Calculations on In<sub>4</sub>RhLa (space group Cmcm) with DFT (r2SCAN) yield a distance to the convex hull of 0.0 meV per atom, a cohesive energy of 3.79 eV/atom, a total density of states (TDOS) at E<sub>F</sub> of 0.35 per eV per atom, a γ<sub>bare</sub> of 4.92 mJ/(mol K²) and a ρ<sub>calc</sub> of 8.17 g/cm3.
With PBEsol+DMFT, we obtain for L21 AlCo<sub>2</sub>Ti (+3.6% (001) biaxial strain) an electronic specific heat coefficient of 16.364 mJ/(mol K²).
With r2SCAN+rVV10, we obtain for Ba4GaSb4 (space group P42/nmc) a distance to the convex hull of 47 meV per atom, a cohesive energy of 3.67 eV/atom, a total density of states (TDOS) at E<sub>F</sub> of 0.58 per eV per atom, a γ<sub>bare</sub> of 12.33 mJ/(mol K²), a ρ<sub>calc</sub> of 5.19 g/cm3 and a formation energy E<sub>f</sub> calculated with spin–orbit coupling (SOC) of -1.107 eV/atom.
With PBEsol+DMFT, we obtain for hexagonal molybdenum phosphide (MoP) an electronic specific heat coefficient of 1.964 mJ/(mol K²). In the lab, it shows a Sommerfeld coefficient of 2.38 mJ/(mol K²) (from the heat capacity, on a single crystal).